When Zn3Ru2Y (P6/mmm) is calculated with hybrid DFT (HSE06), the K0 is 132 GPa.

We ran DFT (r2SCAN) on Zn2TiO4 (P4322) and found that its K0 is 179 GPa. Experimentally, Zn2TiO4 (alloy, Fd-3m) has a bulk modulus of 162 GPa (synchrotron XRD in a diamond-anvil cell).

When C13H10ClNO (P-1) is calculated with r2SCAN+rVV10, the K0 is 14 GPa.

We ran DFT (r2SCAN) on SmZrF7 (P21) and found that its K0 is 52 GPa.

We ran r2SCAN+rVV10 on GdCl3·6H2O (P2/c) and found that its K0 is 27 GPa.

When CoCrSbO6 (P42nm) is calculated with r2SCAN+U, the K0 is 222 GPa.

When Al2Be3Cu16 (Fm-3m) is calculated with DFT (r2SCAN), the K0 is 152 GPa.

We ran DFT (PBEsol) on SrCaAuAl (Amm2) and found that its K0 is 35 GPa.

We ran DFT (r2SCAN) on Al4PtCoY2 (Amm2) and found that its K0 is 100 GPa.

When Zn3RaSe4 (P3121) is calculated with r2SCAN+rVV10, the K0 is 49 GPa.

When Re2K4OCl10 (I4/mmm) is calculated with r2SCAN+rVV10, the K0 is 21 GPa.

When Rh3Fe (I4/mmm) is calculated with DFT (r2SCAN), the K0 is 242 GPa.

When BiCaSr2P (P4/mmm) is calculated with r2SCAN+rVV10, the K0 is 36 GPa.

We ran r2SCAN+rVV10 on ordered Mg0.2Zn0.8Se (I-4m2) and found that its K0 is 64 GPa.

We ran DFT (PBEsol) on TlLiKSb (R3m) and found that its K0 is 18 GPa.

We ran r2SCAN+D4 on CuAlO3H2 (P21) and found that its K0 is 124 GPa.

We ran DFT (PBEsol) on Ba3GaO4F (I4/mcm) and found that its K0 is 84 GPa.

We ran DFT (r2SCAN) on Sn3Sr5 (I4/mcm) and found that its K0 is 29 GPa.

We ran SOGGA on Na2CuAs (Cmcm) and found that its K0 is 34 GPa.

When ordered Hg0.6Zn0.4Se0.4Te0.6 (Cm) is calculated with Stillinger-Weber (force field), the K0 is 52 GPa.

We ran DFT (r2SCAN) on AuRhTi4 (P4/mmm) and found that its K0 is 157 GPa.

We ran DFT (r2SCAN) on Al2Ga3Sr3 (Cmcm) and found that its K0 is 43 GPa.

When AlAg4Mg3 (I4/mmm) is calculated with PET-MAD-S 1.6 (machine-learned potential), the K0 is 75 GPa.

When LaAcCs2SeS3 (Pm) is calculated with PET-MAD-S 1.6 (machine-learned potential), the K0 is 38 GPa.